When BaHPO4·H2O (space group P1, No. 1) is calculated with an optimally tuned hybrid with spin-orbit coupling, the calculated energy gap is 9.02 eV. When wurtzite InN (space group P6_3mc, No. 186) is calculated with DFT (LDA), the calculated energy gap is 0.00 eV. In experiments on it, the band gap is 0.67 eV (direct). We ran hybrid DFT (HSE06) on SbAsS2F2 (space group Pmc21) and found that its calculated energy gap is 2.37 eV. We ran DFT (r2SCAN) on rubidium indium oxide (RbInO2) (space group R-3m, No. 166) and found that its hydrogenic donor binding energy is 49.00 meV, its orbit radius of a donor electron in the hydrogenic model is 14.0 Å and its ε_static (point-charge screening) is 10.5. We ran PET-OMAD-S (machine-learned potential) on WC-type MoC (at p = 5 GPa) and found that its compression modulus is 345 GPa. When Cs2CaMgBi2 (space group Pccm) is calculated with r²SCAN+rVV10, the crystal density is 5.06 g/cc and the cohesive energy E_c is 2.56 eV atom⁻¹. When MnCr2O4 (space group Fd-3m) is calculated with DFT (r2SCAN), the calculated smallest valence-to-conduction band separation at the same k-point is 2.07 eV. As measured, MnCr2O4 (Fd-3m) has a band gap of 2.5 eV (single crystal, 10 K, optical conductivity onset from reflectivity). We ran r²SCAN+D4 on SbOCl3 (space group I-43m) and found that its calculated energy gap is 1.85 eV. We ran Stillinger-Weber (force field) on Cd2HgZn3Se3Te3 (space group P31m) and found that its polycrystalline transverse sound velocity is 1.913 km/s and its Debye temperature from elastic wave velocities is 210.5 K. When C14 ZrFe2 is calculated with DFT (r2SCAN), the crystal density is 7.49 g/cc, the formation energy with respect to competing phases is -83 meV atom⁻¹, the cohesive energy E_c is 5.20 eV atom⁻¹ and the N(E_F) is 0.57 per eV per atom. In the lab, ZrFe2 (Fd-3m) shows a density of 7.7 g/cm³. We ran DFT-PBEsol on B2SbP (space group P-4m2) and found that its conduction-band effective mass is 0.30 mₑ. We ran DFT-PBEsol on magnesium iron bromide (Mg2FeBr6) (space group Fm-3m, No. 225) (remark: doubtful) and found that its V/N is 24.1 Å³ per atom. We ran revPBE on a sheet of HfZrTiSe6 and found that its ionisation energy is 5.25 eV. When strontium titanium hafnium oxide (Sr3Ti2HfO9) (space group P4/mmm, No. 123) ((001) plane strained biaxially by +0.75%) is calculated with DFT-PBE, the conduction-band effective mass is 0.66 mₑ. We ran DFT (r2SCAN) on substitutional tin on the germanium site (Sn_Ge) (site 3 of 4) in Ge4Si3C (space group P3m1, No. 156) (1 out of 16) and found that its length of lattice vector a is 3.776 Å, its c lattice constant is 12.48 Å, its average bond length at the dopant site (4 nearest neighbors) is 2.486 Å and its relative change in volume per atom is 2.068 %. We ran the RPA on formation and cohesion (on PBEsol's orbitals) on Na4ScO2F3 (space group R-3m, No. 166) and found that its E_f (RPA) is -2.99 eV atom⁻¹ and its RPA cohesive energy is 4.42 eV atom⁻¹.